At the Boltzmann equation in r²SCAN level, AgK<sub>3</sub>O<sub>2</sub> [Ibam, no. 72] (temperature: 300) shows an isotropic average of the lattice thermal conductivity tensor at 300 K (Boltzmann transport, r2SCAN meta-GGA) of 1.67 W/(m·K).
According to Boltzmann equation in r²SCAN, NaCaYF6 [P3] (temperature: 300) has an isotropic average of the lattice thermal conductivity tensor at 300 K (Boltzmann transport, r2SCAN meta-GGA) of 3.51 W/(m·K).
According to Boltzmann equation in r²SCAN, LaPO4 [P6222] has an isotropic average of the lattice thermal conductivity tensor at 300 K (Boltzmann transport, r2SCAN meta-GGA) of 4.16 W/(m·K). Experimentally, LaPO4 (P21/c) has a thermal conductivity of 3.61 W/(m K) (polycrystal, 298 K, from thermal diffusivity).
According to Boltzmann equation in r²SCAN, Ga<sub>2</sub>N<sub>4</sub>TiZn [P-42m, no. 111] (temperature: 300) has an isotropic average of the lattice thermal conductivity tensor at 300 K (Boltzmann transport, r2SCAN meta-GGA) of 61.56 W/(m·K), a lowest directional κ<sub>L</sub> at 300 K (r2SCAN) of 60.00 W/(m·K), a lattice thermal conductivity anisotropy ratio κ<sub>max</sub>/κ<sub>min</sub> at 300 K (BTE, r2SCAN) of 1.08, an average relative linewidth ⟨Γ/ω⟩ at 300 K from the r2SCAN phonon Boltzmann equation of 0.4 % and a r2SCAN BTE coherent share of κ<sub>lat</sub> at 300 K of 0.0 %.